| compound | symmetry | system | observed | functional | remark | result |
|---|---|---|---|---|---|---|
| manganese palladium rhodium selenide (MnPdRhSe4) | No. 8 | - | - | r2SCAN meta-GGA | - | ωp 2.16 eV; r.m.s. Fermi speed 3.36 ×10⁵ m/s; ρλ 38.5 ×10⁻¹⁶ Ω m²; minimum plasma energy ħω_p 1.61 eV; plasma frequency along the direction where it is highest 2.46 eV; ρλ product along the best axis 30.5 ×10⁻¹⁶ Ω m² |
| calcium tin tantalum oxide (Ca7SnTa12O38) | No. 146 | - | - | r2SCANh | - | volume 13.8 Å3/atom |
| Sc4SbPSe2 | No. 10 | - | - | r2SCAN meta-GGA | - | Bader volume averaged over Sc sites 11.5 Å^3; Bader volume averaged over Sb sites 34.8 Å^3; Bader volume averaged over P sites 29.0 Å^3; Bader volume averaged over Se sites 30.4 Å^3 |
| francium sodium nickel fluoride (Fr2NaNiF6) | No. 139 | - | - | r2SCAN+U | - | closest Ni–F contact distance 1.83 Å; closest Na–F contact distance 2.31 Å; closest Fr–F contact distance 3.13 Å |
| Pt-Au-Zn compound Pt2AuZn8 | No. 71 | - | - | r2SCAN meta-GGA | - | Re(ε) at 633 nm -16; imaginary part of the dielectric function at 633 nm 15 |
| monoclinic ZrO2 | No. 14 | native Zr interstitial, in the growth environment that most promotes this defect | - | r2SCAN with HSE06 band edges | further charges may be stable | formation energy (EF = Eg/2) 0.25 eV |
| KBiSSe | No. 160 | - | - | r2SCAN+D3(BJ) | - | calculated lowest direct bandgap 1.965 eV |
| AuIrSe4 | P2/m | - | - | r2SCAN meta-GGA | - | shear modulus G 38 GPa; E-modulus 92 GPa |
| Ba2MnSi2O7 | No. 15 | (110) surface, terminated by O over O and BaSi, from the bulk band edges | - | r2SCAN+U | - | surface IP 5.18 eV |
| Pd2In3 | P-3m1 | -1.6% biaxial strain in the (0001) plane | - | r2SCAN meta-GGA | - | density of states within about 0.2 eV of the Fermi energy 0.263 states/eV per atom |
| AgAl(Te1−xSx)2 (x = 0.25) | No. 122 | configurationally random alloy | - | HSE06 hybrid DFT | - | calculated Eg^SOC 1.97 eV; calculated bowing constant of the band gap 1.57 eV |
| VB | I41/amd | at 10 GPa | VB (Cmcm) at ambient pressure: volume 9.43 Å³/atom (diffraction) | DFT (PBEsol) | - | volume 8.6 Å3/atom |
| Y5MgCu4 | P4/mmm | - | - | r2SCAN meta-GGA | - | unscreened intraband plasma energy 4.25 eV; minimum unscreened plasma energy over polarizations 3.65 eV; lowest plasmon energy ħω_pl 11.98 eV; plasmonic FOM (−Re ε/Im ε) at 633 nm 0.43; solar absorptance of an opaque sample 40 %; visible transmittance T_vis at a film thickness of 10 nm 42 % |
| Sn3WO6 | C2/c | - | - | r2SCAN+rVV10 | - | Bader volume averaged over Sn sites 24.0 Å^3; Bader volume averaged over W sites 9.1 Å^3; Bader volume averaged over O sites 13.6 Å^3 |
| Sc-Hf-Zn compound Sc2HfZn | No. 123 | - | - | r2SCAN meta-GGA | - | compression modulus 80 GPa |
| V2CrCo3Ga2 | Pn-3m | - | - | r2SCAN meta-GGA | - | V 3d projected DOS at the Fermi level (states/eV per V atom) 0.49; Cr 3d projected DOS at the Fermi level (states/eV per Cr atom) 0.38; Co 3d projected DOS at the Fermi level (states/eV per Co atom) 0.27; Ga 4s projected DOS at the Fermi level (states/eV per Ga atom) 0.007; Ga 4p projected DOS at the Fermi level (states/eV per Ga atom) 0.092 |
| Cs3Cu3As2 | R-3m | - | - | r2SCAN+rVV10 shifted to the HSE06 gap | - | long-wavelength limit of the optical refractive index n∞ 2.58; optical dielectric constant 6.63; refractive index at 589 nm 3.09; static electronic birefringence 0.094; double refraction for 589 nm light 0.189; photon energy at which the direct absorption coefficient reaches 1 μm⁻¹ 2.08 eV |
| Hf-Cr-Mn compound Hf2CrMn3 | No. 166 | biaxially strained by +1.2% in the (10-10) plane | - | PBEsol+DMFT | - | largest screened d-shell local moment in the paramagnetic phase 0.749 μB; max. instantaneous d moment 2.170 μB; mass enhancement factor 1.685 |
| LaRu3B2 | P6/mmm | - | volume 13.63 Å³/atom (diffraction) | r2SCAN meta-GGA | - | volume 13.6 Å3/atom |
| BaLaBiCuO5 | No. 99 | - | - | r2SCAN+U | - | volume 16.2 Å3/atom |
| Zn3(AsO4)2 | No. 14 | - | - | r2SCAN meta-GGA | - | elastic stiffness constant C44 31.8 GPa; elastic stiffness constant C55 46.6 GPa; elastic stiffness constant C66 45.2 GPa; elastic stiffness constant C15 10.4 GPa; elastic stiffness constant C25 4.0 GPa; elastic stiffness constant C35 2.0 GPa |
| In3B2P4Sb | No. 160 | - | - | HSE06 hybrid DFT | - | density of states within about 0.2 eV of the Fermi energy 0.191 states/eV per atom |
| L13 Pt3Cu | - | neutral Pt vacancy (next to 4 Cu and 8 Pt), 32-atom supercell, Pt-rich conditions | - | PET-MAD-S 1.6 (machine-learned potential) | - | E_form 1.31 eV |
| Zr8CuRuRh2 | I4/mmm | - | - | r2SCAN+SOC | - | E_form -0.44 eV atom⁻¹ |